Simulation summary

[r2SCAN+U] Ni₂ZnO₄ (#88): ΔEf = -1.2 eV/atom
[HSE06] W₆TaTi (#38): lowest zone-center optical phonon frequency (negative if imaginary) = 147.6 cm⁻¹
[HSE06] CuNdOTe (#129), conduction electrons: Seebeck coefficient S at T = 600 K and doping concentration 1e+18 cm⁻³ = -701 uV/K, Seebeck coefficient S at T = 600 K and doping concentration 1e+19 cm⁻³ = -503 uV/K, Seebeck coefficient S at T = 600 K and doping concentration 1e+20 cm⁻³ = -307 uV/K, Seebeck coefficient S at T = 600 K and doping concentration 1e+21 cm⁻³ = -124 uV/K
[BLYP] UAs₂ (uranium diarsenide) (#129): mean atomic volume = 23 Å³/atom [experiment: volume 21.15 Å³/atom (diffraction)]
[MACE-MPA-0 (machine-learned potential)] ErNaTe₂ (#166) (remark: without LO-TO splitting): highest optical phonon frequency at Γ = 154 cm⁻¹
[HSE06] spinel ZnY₂Se₄, (110) surface, outermost layer half a layer of YSe₂, subsurface YZnSe₂, from the bulk band edges: surface ionization energy = 6.2 eV
[r2SCAN+rVV10] melt-quenched amorphous Si–Al–O–N (24.6 at.% Si, 13.2 at.% Al, 48.5 at.% O and 13.7 at.% N) (remark: a learned potential made the glass): volumetric mass density = 2.73 g/cm3
[LDA (VWN)] full-Heusler AlFeCo₂: electronic density of states near the Fermi level (within about 0.2 eV) = 0.347 states/eV per atom, average band velocity magnitude at EF = 5.098 10⁵ m/s, spin polarization near the Fermi level = 30.41 %, maximum spin magnetic moment on a single atom = 2.660 Bohr magnetons [experiment: CoFe0.5Al0.5 (Pm-3m): ordered moment 2.68 μB (film, 10 nm, for Fe, 300 K, XMCD sum rules)]
[r2SCAN] Au₃GdO₆ (#88), (110) surface (remark: may be polar): E_surf = 1.3 J/m^2
[r2SCAN] Pd2AgCu3 (I4/mmm), I4/mmm order with 67% unlike pairs: mean atomic volume = 14 Å³/atom
[PBEsol] Hf₂ScN₃ (#71): crystal density = 10.90 g/cm3, signed distance to the hull of all other phases (positive above) = -4 meV per atom, electronic DOS g(EF) = 0.25 per eV per atom
[r2SCAN] SnGa₃Ag₄Sr₂ (#115): orbital-resolved DOS at EF for Sr 4d (eV⁻¹ per Sr atom) = 0.49, orbital-resolved DOS at EF for Ag 4d (eV⁻¹ per Ag atom) = 0.069, orbital-resolved DOS at EF for Ga 4s (eV⁻¹ per Ga atom) = 0.058, orbital-resolved DOS at EF for Ga 4p (eV⁻¹ per Ga atom) = 0.63, orbital-resolved DOS at EF for Sn 5s (eV⁻¹ per Sn atom) = 0.057, orbital-resolved DOS at EF for Sn 5p (eV⁻¹ per Sn atom) = 0.40
[r2SCAN+rVV10 with HSE06 band edges] ZnK₄As₂ (#166), K-site Ba, 6c site (0, 0, 0.21), most favorable growth conditions for this defect: ΔHf (EF = E_VBM + Eg/2) = -0.01 eV
[r2SCAN] Rh₅CrAs (#123): ρλ figure of merit along the worst transport axis = 15.5 ×10⁻¹⁶ Ω m²
[r2SCAN+U] FeHP₂O₇ (iron(III) hydrogen pyrophosphate) (#14), (001) surface, outermost layer H, subsurface Fe: magnetization integrated within the sphere around each topmost Fe atom = 3.83 Bohr magnetons
[r2SCAN] Ag₄V₃ (#191), keeping the V₃Pd₄ lattice: average distance from each atom to its closest neighbor = 2.508 Å, avg. 1NN shell distance (Ag site) = 2.854 Å
[r2SCAN] RhNi₄La₂Ge₃ (#115): ΔEf = -0.6 eV/atom
[r2SCAN] KAg2PS4 (I-42m) (remark: signs depend on the cell's orientation): ionic contribution to the Pockels coefficient r41 = 2.18 pm/V, ionic contribution to the Pockels coefficient r63 = 1.76 pm/V
[r2SCAN] Cs₃ScAs₂O₈ (#164): mh (∥ ab) = 6.1 m_e, hole effective mass along the c axis = 3.2 m_e
[r2SCAN] Ga7OsTa8F48 (P1): shear modulus = 4 GPa, modulus of elasticity = 11 GPa
[r2SCAN] Ga₂ZnLa₄ (#166): C11 = 70.7 GPa, C12 = 38.8 GPa, C13 = 23.3 GPa, C33 = 78.5 GPa, C44 = 13.0 GPa, C14 = -3.1 GPa
[r2SCAN+U] CaNi2Fe(PO4)3 (Imma): r.m.s. amplitude of vibration of iron parallel to the a axis at 298 K = 0.056 Å, Fe rms displacement from equilibrium along b, ⟨u_b²⟩^(1/2), at 298 K = 0.072 Å, root-mean-square displacement of iron along the c axis at 298 K = 0.067 Å, r.m.s. amplitude of vibration of phosphorus parallel to the a axis at 298 K = 0.066 Å, P rms displacement from equilibrium along b, ⟨u_b²⟩^(1/2), at 298 K = 0.061 Å, root-mean-square displacement of phosphorus along the c axis at 298 K = 0.061 Å
[HSE06] Sn₂NdBaS₆ (#26), (010) surface, outermost layer S, subsurface S and Ba, from the bulk band edges (remark: 4f levels left out): conduction band minimum below the vacuum level = 4.9 eV
[HSE06] amorphous HfO2, Be on Hf's site, mean over sites (remark: this method missed its lab check; a learned potential made the glass; only 2 of 6 sites gave a value): Et − EV, vertical transition -2 → -1 = 0.38 eV, vertical transition level (-2 → -1), depth below the conduction band minimum = 5.36 eV